First-principles data

NbAlC (R3m, No. 160) by r²SCAN+SOC => DOS near E_F (about ±0.2 eV) 0.190 states/eV per atom, mean magnitude of the group velocity on the Fermi surface 5.903 10⁵ m/s
InBNAs (R3m, No. 160) by LAK (remark: doubtful) => DOS near E_F (about ±0.2 eV) 0.182 states/eV per atom
NaCl-type LaS, (001) in-plane biaxial strain of +1% by WC => DOS near E_F (about ±0.2 eV) 0.572 states/eV per atom, mean magnitude of the group velocity on the Fermi surface 6.909 10⁵ m/s
rhombohedral MoB2 by DFT-r2SCAN => DOS near E_F (about ±0.2 eV) 0.299 states/eV per atom, intraband plasma frequency ω_p (isotropic average) 6.296 eV, free-carrier plasma energy in the ab plane 5.565 eV, Drude plasma frequency for light polarized along c 7.550 eV, directionally averaged resistivity–mean free path product 8.812 10⁻¹⁶ Ω m², (ρλ)_ab 10.45 10⁻¹⁶ Ω m²
Pt5AlP (P4/mmm) by DFT-PBEsol => DOS near E_F (about ±0.2 eV) 0.139 states/eV per atom, G_H 85.49 GPa, modulus of elasticity (Hill average) 230.2 GPa, C11 336.9 GPa, C12 236.5 GPa, C13 178.1 GPa
CrB-type YSi by DFT-r2SCAN => DOS near E_F (about ±0.2 eV) 0.482 states/eV per atom, intraband plasma frequency ω_p (isotropic average) 3.796 eV, directionally averaged resistivity–mean free path product 17.70 10⁻¹⁶ Ω m²
PbZnPdRu (P4mm, No. 99) by r²SCAN+SOC => DOS near E_F (about ±0.2 eV) 0.403 states/eV per atom, mean magnitude of the group velocity on the Fermi surface 4.948 10⁵ m/s
MoW2C3 (P-6m2, No. 187) by DFT-PBEsol => DOS near E_F (about ±0.2 eV) 0.177 states/eV per atom, G_H 279.1 GPa, modulus of elasticity (Hill average) 678.2 GPa, C11 700.5 GPa, C12 244.5 GPa, C13 185.6 GPa
TaHfC2 (P4/mmm, No. 123) by DFT (LDA) => DOS near E_F (about ±0.2 eV) 0.267 states/eV per atom, mean magnitude of the group velocity on the Fermi surface 7.893 10⁵ m/s
NbAlC2 (P-6m2, No. 187) by DFT-PBE => DOS near E_F (about ±0.2 eV) 0.123 states/eV per atom
WSi2, (001) film, about 8 Å thick by DFT-PBEsol => DOS near E_F (about ±0.2 eV) 0.612 states/eV per atom
AgCd (Pm-3m, No. 221) by PBE+D3(BJ) => DOS near E_F (about ±0.2 eV) 0.253 states/eV per atom, intraband plasma frequency ω_p (isotropic average) 9.167 eV, directionally averaged resistivity–mean free path product 8.998 10⁻¹⁶ Ω m²
Hg2Pt (P4/mmm, No. 123) by DFT-PBEsol => DOS near E_F (about ±0.2 eV) 0.298 states/eV per atom, mean magnitude of the group velocity on the Fermi surface 10.33 10⁵ m/s, G_H 31.53 GPa, modulus of elasticity (Hill average) 86.08 GPa, C11 166.9 GPa, C12 39.82 GPa
In3Ag2 (P-3m1, No. 164) by DFT-PBE => DOS near E_F (about ±0.2 eV) 0.386 states/eV per atom
In (I4/mmm) by PBE+D3 => DOS near E_F (about ±0.2 eV) 0.457 states/eV per atom, mean magnitude of the group velocity on the Fermi surface 14.71 10⁵ m/s, intraband plasma frequency ω_p (isotropic average) 10.39 eV, free-carrier plasma energy in the ab plane 10.54 eV, Drude plasma frequency for light polarized along c 10.09 eV, directionally averaged resistivity–mean free path product 7.239 10⁻¹⁶ Ω m² [measured: plasma energy = 10.9 eV (unrestricted Drude plus two-Lorentz fit)]
WAl3 (I4/mmm) by RPBE => DOS near E_F (about ±0.2 eV) 0.676 states/eV per atom, mean magnitude of the group velocity on the Fermi surface 3.771 10⁵ m/s